Simulation summary

* Ba7Na2Si2S7 in P21/m: DFT (r2SCAN) net magnetic moment μ 0.00 μ_B/atom
* SnCr2Ge3 in Amm2: PET-OMat-S (machine-learned potential) isotropic aggregate V_S 3.076 km s⁻¹, Debye temperature derived from elastic moduli 410.4 K
* FeNi2Te4 in C2/m, +2% biaxial strain in the (001) plane: CHGNet 0.3.0 (machine-learned potential) minimum optical phonon frequency ω_min at the Γ point (imaginary modes negative) 37.43 1/cm
* RhHfSi in Pnma, (112)-oriented surface: DFT (r2SCAN) E_surf 2.13 J/m^2
* Au4RbSb12 in Im-3: r2SCAN+rVV10 volume per atom 27.8 A^3/atom
* B2S2O9 in C2, at 6 GPa: r2SCAN+D3(BJ) volume per atom 9.4 A^3/atom
* RuLa2 in C2/m: r2SCAN+rVV10 CIELAB lightness 80, color coordinate a* -1, CIE b* 0.00, C* value in CIELAB color space 1
* Pt2IrNi2 in R-3m, pH: 7: a Pourbaix diagram (r2SCAN, with tabulated energies of ions and oxides) Gibbs free energy relative to the stable Pourbaix phases at 1.23 V and pH 7 1.82 eV per atom, fraction of non-O, non-H atoms dissolved or released as gas at pH 7 and 1.23 V 0.00 %, Pilling–Bedworth ratio for the O-containing solids formed at pH 7 and 1.23 V 2.4
* CdAg2GeTe2Se2 in C2: r2SCAN+rVV10 and r2SCAN (remark: signs depend on the cell's orientation) piezoelectric constant e34 -0.02 C/m2, piezoelectric constant e36 -0.08 C/m2
* Sc4P2SeS in I-4m2: DFT (r2SCAN) EFG tensor eigenvalue V_zz for Se 3.05 ×10²¹ V/m², quadrupole asymmetry parameter for selenium 0.00, EFG tensor eigenvalue V_zz for S 0.86 ×10²¹ V/m², quadrupole asymmetry parameter for sulfur 0.00, magnitude of the S quadrupole coupling constant 1.45 MHz, highest-frequency S NQR line 0.725 MHz
* NaBaScB2O6 in R-3: DFT (r2SCAN) vibrational free energy at 50 K 86 meV per atom, vibrational free energy at 100 K 84 meV per atom, vibrational free energy at 200 K 74 meV per atom, vibrational free energy at 298 K 57 meV per atom, vibrational free energy at 600 K -28 meV per atom, vibrational free energy at 1000 K -192 meV per atom
* MnLiKO2 in C2/m: r2SCAN+U elastic stiffness C11 126 GPa, elastic stiffness C12 43.5 GPa, elastic stiffness C13 37.2 GPa, elastic stiffness C22 114 GPa, elastic stiffness C23 29.5 GPa, elastic stiffness C33 96.1 GPa
* Pm-3n Mo3Ge(111) on R-3m PtTe(0001): r2SCAN+rVV10 work of separation W_sep 2.55 J/m^2, shortest film–substrate distance 2.72 Å, work function of the film minus that of the substrate -0.68 eV
* CsSnF3 in Pnma, electrons: r2SCAN with spin–orbit coupling Seebeck coefficient α for a doping density of 1e+18/cm³ at 300 K -622 μV/K, Seebeck coefficient α for a doping density of 1e+19/cm³ at 300 K -424 μV/K, Seebeck coefficient α for a doping density of 1e+20/cm³ at 300 K -232 μV/K, Seebeck coefficient α for a doping density of 1e+21/cm³ at 300 K -82 μV/K
* AuCoTi4 in P4/mmm: EAM (force field) (remark: doubtful: it relaxed to a cell whose proportions differ from the given one's by over 8%) minimum optical phonon frequency ω_min at the Γ point (imaginary modes negative) 63.97 1/cm
* Zr4HfN5 in I4/m, (110)-oriented surface, ZrN termination above ZrN and HfN: DFT (r2SCAN) work function φ 2.32 eV
* Zn2EuGe2 in P4/nmm: DFT (r2SCAN) heat of formation -0.45 eV per atom
* PtRh3Y2 in R-3m, (10-11)-oriented surface, a half layer of Rh termination above Y: DFT (r2SCAN) E_surf 1.88 J/m^2
* PdRuZrSc in F-43m: DFT (r2SCAN) spectral position of the reflectivity minimum 410 nm, R at the reflectance dip 40 %
* AuTeCl7 in P-1: r2SCAN+rVV10 elastic stiffness C44 6.0 GPa, elastic stiffness C55 7.5 GPa, elastic stiffness C66 4.4 GPa, elastic stiffness C14 -1.5 GPa, elastic stiffness C15 -4.0 GPa, elastic stiffness C16 2.8 GPa
* ScO2 in C2/m, chlorine dopant on an oxygen site, site 4i at 0.4 0 0.55: r2SCAN with HSE06 band edges (0/+) CTL above the VBM 2.73 eV, (0/+) CTL below the CBM 2.58 eV, (-/0) CTL above the VBM 2.85 eV, (-/0) CTL below the CBM 2.47 eV
* Rb2PF8 in C2/m: r2SCAN shifted to the HSE06 gap RI at 589 nm (along b) 1.32, 589 nm refractive index for polarization 48° off the c-axis 1.34, n (λ = 589 nm, E at 35° to a) 1.48
* fluorite ZrO2: DFT (r2SCAN) mean net atomic charge of Zr from Bader analysis 2.72 e, mean net atomic charge of O from Bader analysis -1.36 e
* RuHfK2O6 in Fm-3m: DFT-PBEsol (remark: doubtful) polycrystalline longitudinal elastic wave velocity v_l 7.235 km s⁻¹, isotropic aggregate V_S 4.184 km s⁻¹, Debye temperature derived from elastic moduli 595.5 K